| Compound | Symmetry | Functional | Remark | ΔH_f [eV per atom] | measured |
|---|---|---|---|---|---|
| tetragonal Mn2Co2NiRhGa2 | P-4m2, #115 | DFT (r2SCAN) | - | -0.40 | - |
| trigonal Cu2NbAs2 | P-3m1, #164 | DFT (r2SCAN) | - | -0.16 | - |
| tetragonal Ba2LaO3F | P4/nmm, #129 | DFT (PBEsol) | - | -3.09 | - |
| monoclinic HfO2 | - | vdW-DF-cx | - | -3.64 | formation enthalpy -1145 kJ/mol (298 K, Barin thermochemical tables) |
| GaAl7N4Sb4 | R3m | PET-OMAD-S (machine-learned potential) | - | -0.51 | - |
| trigonal Fr3Br2Cl | P-3m1, #164 | r²SCAN+rVV10 | - | -2.03 | - |
| LuMoO4Cl | P-1 | DFT (r2SCAN) | - | -2.70 | - |
| Ti2WC2Si | P63mc | WC | doubtful: it includes the strain energy of another functional's geometry | -0.70 | - |